- ScPdPtZn (I-4m2): r²SCAN V/N 15.6 Å^3/atom
- cubic MgHfZn2 (Fm-3m, No. 225): HSE12 V/N 17.5 Å^3/atom
- rhombohedral NaUO4 (R-3m, No. 166): rVV10+SOC V/N 13.5 Å^3/atom [experiment: volume = 13.28 Å³/atom (diffraction)]
- monoclinic LiBrO3 (P2_1, No. 4): r²SCAN+rVV10 V/N 14.8 Å^3/atom
- tetragonal Bi4Ge3O12 (I4/mmm, No. 139): rev-vdW-DF2 V/N 12.1 Å^3/atom [experiment: Bi4Ge3O12 (I-43d): volume = 15.22 Å³/atom (diffraction)]
- tetragonal Pd5CdAs (P4/mmm, No. 123): MS-PBEl V/N 16.0 Å^3/atom
- orthorhombic ScZrSe2 (Imm2, No. 44): r²SCAN V/N 20.4 Å^3/atom
- tetragonal CoAu5 (P4/mmm, No. 123), +0.75% biaxial strain in the (001) plane: GGA-PBEsol V/N 16.0 Å^3/atom
- Rb4PbPa3O12 (Im-3m): r²SCAN V/N 16.5 Å^3/atom
- tetragonal MoGa (I4_1/amd, No. 141): SevenNet-0 (machine-learned potential) V/N 15.9 Å^3/atom
- tetragonal BaCr2As2 (I4/mmm, No. 139): r²SCAN V/N 22.6 Å^3/atom
- CaPt2GaPb (P4/nmm): GGA-PBEsol V/N 20.7 Å^3/atom
- monoclinic Mg2Sc2MoWO8 (C2/m, No. 12), -0.75% uniaxial strain along [010]: PET-OMat-S (machine-learned potential) (remark: not the ground state; doubtful: it relaxed to a cell whose proportions differ from the given one's by over 8%) V/N 12.5 Å^3/atom
- tetragonal CuZn2AlS4 (I-42m, No. 121): r²SCAN V/N 19.0 Å^3/atom
- monoclinic V2Mo3O12 (C2/c, No. 15): r²SCAN+U V/N 17.2 Å^3/atom
- cubic ZrOsIrAl (F-43m, No. 216): GGA-PBEsol V/N 15.4 Å^3/atom